Simulation summary

Li4CrVTe2O12 (P1) / r2SCAN meta-GGA / m$_e$* 2.80 m₀
TlNbOCl$_4$ (Pbca) / HSE06 hybrid DFT / calculated minimum vertical gap between the valence and conduction bands 2.94 eV / calculated E$_g$ (with SOC) 2.92 eV / calculated smallest direct gap including spin–orbit coupling (SOC) 2.92 eV
Ni$_2$Ir$_2$Pt intermetallic (I4/mmm), wavelength: 633, thickness: 10 / GGA-PBEsol / smallest principal value of ħω_p 5.04 eV / intermediate-to-maximum principal plasma frequency ratio 1 / R(633 nm) 78 % / −Re(ε)/Im(ε) at a wavelength of 633 nm 0.99 / CIELAB L* 90 / a* value 0.00
Ba4BiO6 (R-3c) / r2SCAN meta-GGA / bulk modulus 77 GPa
Ga$_3$In$_2$As$_4$Sb (Cm) / AK13 / hole effective mass (harmonic mean over directions) 0.120 m₀
Pd6SnAs (P4/mmm) / r2SCAN meta-GGA / ΔE$_f$ -0.33 eV atom⁻¹
CuRh$_{0.5}$In$_{0.5}$O$_2$ (R$\bar{3}$m), randomly substituted solid solution / r2SCAN meta-GGA / cell volume per atom 12.7 Å³ per atom
CoNi2PtSi8 (P4/mmm), (110) surface, no spin / r2SCAN meta-GGA / surface formation energy 1.37 J/m²
AsSeS (P2$_1$) / HSE06 + SOC / intrinsic electron or hole concentration at 900 K 1.8e+15 cm^-3
LaMgMnGe2 (I-4m2) / r2SCAN meta-GGA / ε$_1$ at 633 nm 5.7 / imaginary part of the relative permittivity at 633 nm 19
Na2Ni2NpTe4 (C2/m) / r²SCAN+rVV10 / normalized first moment of the occupied Te 5s projected density of states about E$_F$ -11.25 eV / number of electrons in occupied 5p states per Te atom 4.6 / normalized first moment of the occupied Te 5p projected density of states about E$_F$ -2.89 eV
Sr$_2$InGeTe$_5$ (Cmc2$_1$) / r²SCAN+rVV10 / calculated E$_g$ (with SOC) 0.00 eV
beta-Al2TiO5 (Cmcm), interstitial H / r²SCAN with HSE06 band edges / number of unpaired electrons in the +1 charge state 0.00 / number of unpaired electrons in the 0 charge state 1 / number of unpaired electrons in the -1 charge state 0.00
yttrium manganese aluminum carbide (Y$_2$MnAlC) (P4/mmm) / r2SCAN meta-GGA (remark: metallic, and in good metals electrons carry most of the heat) / ratio of bulk to shear moduli (K/G) 1.33 / longitudinal wave speed c$_L$ 6.15 km s⁻¹ / transverse sound velocity 3.77 km s⁻¹ / average elastic wave velocity v$_m$ 4.16 km s⁻¹ / Θ$_D$ 461 K / κ$_L$,min 1.1 W/(m K)
BaCaGdSbO6 (C2/c) / r2SCAN meta-GGA / modulus of the Gd atomic spin moment with SO coupling 6.80 μ_B
Ti4AuGeC2 (P-6m2) / r2SCAN meta-GGA / ε$_1$ at 633 nm 3.9 / imaginary part of the relative permittivity at 633 nm 16
C$_{10}$H$_{12}$N$_2$O$_2$S (P$\bar{1}$) / r²SCAN+rVV10 / number of electrons in occupied 2p states per C atom 2.7 / occupied C 2p band center relative to the valence band maximum -5.14 eV / number of electrons in occupied 1s states per H atom 0.7 / occupied H 1s band center relative to the valence band maximum -5.96 eV / number of electrons in occupied 2p states per O atom 4.5 / occupied O 2p band center relative to the valence band maximum -4.52 eV
Fe$_2$Ni$_2$Al intermetallic (R$\bar{3}$m) / GGA-PBEsol / frequency of the lowest Γ-point optical mode (negative values denote imaginary frequencies) 171.9 1/cm
barium lutetium silver sulfide (BaLuAgS$_3$) (Cmcm), biaxial ε$_∥$ = +1%, (001) plane / MACE-MPA-0+D3(BJ) (machine-learned potential) / cell volume per atom 23.2 Å³ per atom
VCo7 (Fm-3m), neutral Co vacancy (next to 10 Co and 2 V), 32-atom cell / r²SCAN+rVV10 (remark: doubtful) / density of states within about 0.4 eV of the Fermi energy 0.798 states/eV per atom / spin polarization near the Fermi level -65.48 % / net spin magnetisation per cell 37.22 μ_B / highest spin moment of any atom 2.066 μ_B
InGaAlN3 (P3m1) / PET-OMat-S (machine-learned potential) / frequency of the lowest Γ-point optical mode (negative values denote imaginary frequencies) 95.87 1/cm / κ$_l$,avg (300 K) 60.74 W/(m K) / κ$_L$ perpendicular to c at 300 K 67.77 W/(m K) / phonon thermal conductivity along the c-axis at 300 K 46.67 W/(m K) / mean κ$_{lat}$ of the monoisotopic crystal at T = 300 K 62.29 W/(m K)
barium gallium selenide (BaGa$_2$Se$_4$) (I422), temp. 600 K / r²SCAN+rVV10 / force from third-order IFCs as % of that from second-order IFCs at classical thermal displacements 27 / percentage contribution of four-phonon processes to the scattering of heat-carrying phonons 16 / percentage contribution of tunneling to thermal conductivity 9
W$_2$MoCo$_3$ intermetallic (Pmm2) / PET-OMat-S (machine-learned potential) / bulk modulus 250 GPa
Cd$_2$SnSiP$_4$ (I$\bar{4}$) / r²SCAN + SOC / 900 K thermoelectric power (TEP) without doping -390 uV/K
KYHfTiO$_6$ (F$\bar{4}$3m), at p = 4 GPa / GGA-PBEsol / m$_e$* 0.49 m₀
TiNi$_2$Cu intermetallic (P6$_3$/mmc) / r2SCAN meta-GGA / elastic shear modulus 40 GPa / elastic modulus 110 GPa
BaBiO(BO$_3$) (Pnma) / r2SCAN meta-GGA / bulk modulus 54 GPa
Mg$_2$Ag$_3$Au$_2$ intermetallic (C2/m) / r2SCAN meta-GGA / ε$_1$ at 633 nm -20 / imaginary part of the relative permittivity at 633 nm 7.7
Cmcm VB (111)/Pnma BaI$_2$ (101) interface / r²SCAN+rVV10 / minimum interfacial distance 2.69 Å / dipole-induced potential shift at the interface 0.42 eV
chalcopyrite CdSnAs$_2$, r2SCAN+rVV10 optimized structure / HSE06 with spin-orbit coupling / calculated minimum vertical gap between the valence and conduction bands 0.19 eV [lab value: band gap 0.26 eV]
thallium nickel oxide (TlNiO$_3$) (Pnma), (100) surface plane, 10.6-Å-thick slab / GGA-PBEsol (remark: doubtful) / electron work function 5.91 eV
KVTeO5 (P21/c) / r2SCAN meta-GGA / electron effective mass m$_e$* at 9° from the (001) normal 2.2 m₀ / effective mass of electrons at an angle of 9° to the crystallographic a axis 8.5 m₀ / electron mass parallel to the b-axis 21 m₀